Calculated properties

DFT-LDA predicts that an atomically thin sheet of 1T-VS₂ (2 monolayers) has a cleavage energy Ecl of 0.33 J/m².
r2SCAN+rVV10 gives Lu₄Y₂O₉ [#12] a density of 8.68 g cm⁻³, a decomposition energy (negative if stable) of 22 meV atom⁻¹ and an atomization energy per atom of 7.41 eV/atom.
GGA-PBEsol gives TaTiC2 [P4/mmm] a basal-plane ρλ of 9.272 10⁻¹⁶ Ω m² and a c-axis resistivity scaling figure of merit (ρ0λ) of 9.293 10⁻¹⁶ Ω m².
RPBE predicts that Li3As [P63/mmc] has a mean atomic volume of 17.0 Å3/atom. In the lab, it shows a volume of 16.27 Å³/atom (diffraction).
GGA-PBE gives AlTaO4 [Cmmm] an E_f of -2.86 eV/atom.
r2SCAN+U+rVV10 gives Cs₇Fe₂Cl₁₁ [#12] a density of 3.77 g cm⁻³.
GGA-PBEsol predicts that B₂AsSb [#160] (+3% strain along the [0001] axis, no transverse cell relaxation) has a calculated minimum vertical band gap of 1.469 eV.
MACE-MPA-0+D3(BJ) (machine-learned potential) predicts that a sheet of beta-GaS [P63/mmc] (2 layers) has a cleavage energy Ecl of 0.32 J/m².
GGA-PBE gives InAlP₂ [#156] (-1.6% equibiaxial strain in (0001)) a calculated energy band gap of 1.34 eV. When Al0.5In0.5P (alloy, F-43m) is measured, the smallest direct gap is 2.69 eV (film, 5 K).
r2SCAN+D3(BJ) gives an atomically thin sheet of CdBr₂ a calculated minimum vertical band gap of 3.992 eV.
r2SCAN+U gives Be₂FeF₇ [#65] a maximum on-site magnetic moment of 4.11 μ_B, a magnetization of 0.00 T and an energy change from FM to the most stable non-FM ordering of -35.2 meV per magnetic atom.
r2SCAN+U predicts that LiCrTiO₄ [#74] has a maximum on-site magnetic moment of 2.41 μ_B, a magnetization of 0.00 T and an energy change from FM to the most stable non-FM ordering of -21.8 meV per magnetic atom.
MACE-MPA-0 (machine-learned potential) predicts that Ti2CO [R-3m] has a c44 of 100.6 GPa, a VRH Poisson's ratio of 0.266, a polycrystalline longitudinal sound velocity of 8.531 km/s, a transverse elastic wave velocity in the polycrystal of 4.814 km/s and an elastic-constant Debye temperature TD of 737.2 K.
PET-OMAD-S (machine-learned potential) gives Sc₃GaN₄ [#139] a bulk modulus K of 200 GPa.
GGA-PBEsol predicts that rock salt TiC [#225] (+1.6% biaxial strain in (001), no Poisson relaxation) has a basal-plane ρλ of 24.27 10⁻¹⁶ Ω m², a c-axis resistivity scaling figure of merit (ρ0λ) of 25.43 10⁻¹⁶ Ω m², a strain energy Es of 10.08 meV atom⁻¹ and a mean in-plane stress (negative in compression) of 9.822 GPa.
r²SCAN gives LiYGe [#62] an E_f of -0.64 eV/atom.